DFT results

According to r2SCAN+rVV10 with HSE06 band edges, Fm-3m Li2O(111) on Fm-3m Na2Te(111) has a VBO (Li2O − Na2Te) of -1.20 eV and a CBO (Li2O − Na2Te) of 2.75 eV.
At the r2SCAN+U level, Ca2VF8 (space group C2/m) shows a mean atoms-in-molecules (AIM) basin volume for Ca of 11.4 Å3, a mean atoms-in-molecules (AIM) basin volume for V of 6.5 Å3 and a mean atoms-in-molecules (AIM) basin volume for F of 14.3 Å3.
According to hybrid DFT (HSE06), Tl3Y5O12 (space group Pba2) has a formation energy from the elements of -2.53 eV atom⁻¹.
At the r2SCAN+rVV10 level, Mg2In3Bi2 (space group C2/m) shows an unscreened plasma frequency of 4.80 eV, a root-mean-square Fermi velocity of 8.22 ×10⁵ m/s, a product of electrical resistivity ρ and carrier mean free path λ of 19.1 ×10⁻¹⁶ Ω m², a lowest plasma frequency ωp of 4.08 eV, a max. plasma freq. of 5.16 eV and a ρλ product along the best axis of 16.5 ×10⁻¹⁶ Ω m².
According to PBEsol+DMFT at 600 K with a fixed double counting, Pd5Se (space group C2/m) has a proportion of states on the magnetic ions at the poorer edge of the DMFT band gap, defined as 0 if the gap is absent or set by a broad band of 0.00 %.
According to DFT (r2SCAN), Sc2CuGa (space group Fm-3m) has a calculated energy gap of 0.00 eV.
According to DFT (r2SCAN), Hf2Ni4GaAl (space group P-3m1) has a formation energy from the elements of -0.63 eV atom⁻¹.
At the PBE0 level, Ca7ZnF16 (space group F-43m) (no spin) shows a calculated energy gap of 9.38 eV.
At the r2SCAN+rVV10 level, Rb2PbBr4 (space group Pbam) shows an elastic modulus c11 of 29.2 GPa, an elastic modulus c12 of 12.0 GPa, an elastic modulus c13 of 15.3 GPa, an elastic modulus c22 of 20.1 GPa, an elastic modulus c23 of 12.9 GPa and an elastic modulus c33 of 26.5 GPa.
According to r2SCAN + spin-orbit coupling, conduction electrons in Ca2ZnWN4 (space group Pmn2_1) has a maximum PF/τ at 300 K of 8.5 ×10¹⁰ W/(m K² s), a maximum PF/τ at 600 K of 19 ×10¹⁰ W/(m K² s) and a maximum PF/τ at 900 K of 29 ×10¹⁰ W/(m K² s).
At the DFT (r2SCAN) level, BaZnO2 (barium zincate) (space group P3_121) shows a maximum directional lattice thermal conductivity at 300 K from the Boltzmann transport equation with r2SCAN of 3.17 W/(m·K).
According to Boltzmann equation in r2SCAN, Cs3CuSiTe4 (space group P2_12_12_1) (temperature: 300) has an isotropic average of the lattice thermal conductivity at 300 K at the r2SCAN level of 0.24 W/(m·K), a lattice contribution to the thermal conductivity along the least conducting axis at 300 K, calculated by solving the BTE with the r²SCAN functional of 0.21 W/(m·K), a κL anisotropy (max/min) at 300 K from the r²SCAN phonon BTE of 1.27, an average relative linewidth ⟨Γ/ω⟩ at 300 K from the r2SCAN phonon Boltzmann equation of 7.35 % and a relative coherence contribution to the lattice thermal conductivity at 300 K (BTE, r2SCAN) of 48.29 %.
At the r2SCAN+U level, TiTa2O6 (space group P4_2/mnm) (remark: without LO-TO splitting) shows a highest Γ-point phonon frequency of 819 1/cm.
According to r2SCAN+rVV10 with HSE06 band edges, Gd3NbO7 (010) (Cmcm) on Gd2Ti2O7 (100) (Fd-3m) (remark: 4f levels left out) has a VBO (Gd3NbO7 − Gd2Ti2O7) of 0.68 eV and a CBO (Gd3NbO7 − Gd2Ti2O7) of 0.45 eV.
At the r2SCAN+rVV10 level, In3AlAs4 (space group P-43m) (at 600 K) shows a lattice thermal conductivity κL of 7.4 W/(m·K), a monoisotopic lattice thermal conductivity of 7.4 W/(m·K), a lattice contribution to the thermal conductivity with 100 nm grains of 3.7 W/(m·K), a lattice contribution to the thermal diffusivity of 4.8 mm²/s, a CV per unit volume of 1.53 MJ/(m³ K) and a Cv-weighted anharmonic phonon linewidth as % of frequency of 1.6.
In experiments on Ba3Zr2S7 (P42/mnm), the band gap is 1.28 eV (single crystal, 295 K, photoluminescence peak). According to r2SCANh, Ruddlesden-Popper Ba3Zr2S7 (space group P4_2/mnm) has a calculated direct gap Eg^dir of 1.73 eV.
According to DFT (r2SCAN), B19 WIr (space group Pmma) has an electronic density of states near the Fermi level (within about 0.2 eV) of 0.594 states/eV per atom, a mean Fermi speed of 5.677 10⁵ m/s, an intraband plasma frequency ωp (isotropic average) of 6.716 eV and a direction-averaged ρλ of 7.448 10⁻¹⁶ Ω m².
According to DFT (r2SCAN), Mg2Rh5GeB2 (space group P4/mbm) has a principal EFG component Vzz at the Mg site of 0.73 ×10²¹ V/m², a Mg-site field-gradient asymmetry parameter of 0.43, a Mg quadrupolar coupling constant CQ (absolute value) of 3.53 MHz, a highest Mg NQR frequency of 1.03 MHz, a principal EFG component Vzz at the Ge site of 10.0 ×10²¹ V/m² and a Ge-site field-gradient asymmetry parameter of 0.00.
According to r2SCAN+rVV10, amorphous Sb39Te61 (remark: a learned potential made the glass; this method failed its lab check; its conductivities tend to be low) has a 600 K thermal conductivity by the Allen-Feldman (AF) method of 0.163 W/(m·K).
According to DFT (r2SCAN), the Mg5Pt4Au (101) surface (space group P4/mmm) (MgPt-terminated, with MgPt and MgAu beneath) has an average surface stress (fxx + fyy)/2 (positive in tension) of 1.0 N/m.
According to DFT (r2SCAN), Y2MgRu2 (space group Immm) has a magnetic transition temperature from mean-field theory (MFT) of 190 K, a paramagnetic Curie temperature θp of 172 K, a spin wave (SW) bandwidth WSW of 416 meV and a speed of the fastest magnons of 32 km/s.
According to r2SCAN+rVV10 shifted to the HSE06 gap, TlCuAsBr6 (space group C2) has a long-wavelength limit of the optical refractive index n∞ of 2.37, an electronic part of the relative permittivity (εel) of 5.63, a refractive index at 589 nm of 2.47, a Δn(λ → ∞) of 0.161, a birefringence value (Δn) at λ = 589 nm of 0.302 and an absorption threshold for vertical transitions at α = 1 μm⁻¹ of 1.60 eV.
At the DFT (r2SCAN) level, NaBaNdGe3O9 (space group P2_12_12_1) shows a m*h,a of 12 m₀, a hole effective mass along [010] of 27 m₀ and a hole effective mass along the c axis of 43 m₀.
At the strained cells' levels (r2SCAN, without spin-orbit coupling) level, ordered Mg0.75Cd0.25O (space group Pmn2_1) shows a valence-band deformation potential of 2.9 eV.
At the r2SCAN+U level, Rb2UBr2Cl4 (space group C2/m) shows a magnetization M of 0.22 Bohr magnetons per atom.
According to DFT (r2SCAN), a pair made of Hf-site Sc and Hf-site Y in ordered Hf0.5Zr0.5O2 (space group Pc) (an ordered alloy) has a transition level (0/-2) above Ev of 0.16 eV.
At the hybrid DFT (HSE06) level, Zr-site W (next to 4 Hf, 4 Zn and 4 Zr) in HfZr4Zn3 (space group P4/mmm) (1 in 16) shows an electronic density of states near the Fermi level (within about 0.4 eV) of 0.611 states/eV per atom.
According to hybrid DFT (HSE06), Ba2La2O5 (space group C2/m) has a volume of 19.5 Å3/atom.
At the DFT (r2SCAN) level, NaRaBS3 (space group C2/m) shows a mean Bader charge on sodium atoms of 0.87 e, a mean Bader charge on radium atoms of 1.57 e, a mean Bader charge on boron atoms of 1.75 e and a mean Bader charge on sulfur atoms of -1.39 e.
At the r2SCAN+rVV10 level, CaLaY2Sb4 (space group P2/m) shows an electronic DOS at the Fermi energy of 0.40 per eV per atom.
According to DFT (r2SCAN), Sc2CuAg3 (space group P4mm) has an imaginary part of the interband dielectric function at 0.5 eV of 18, an imaginary part of the interband dielectric function at 0.75 eV of 11, an imaginary part of the interband dielectric function at 1 eV of 15, an imaginary part of the interband dielectric function at 1.25 eV of 21, an imaginary part of the interband dielectric function at 1.5 eV of 16 and an imaginary part of the interband dielectric function at 2 eV of 18.
According to r2SCAN+rVV10, Ca3LaAs3 (space group P2_13) has a CBM effective mass of 2.00 m₀.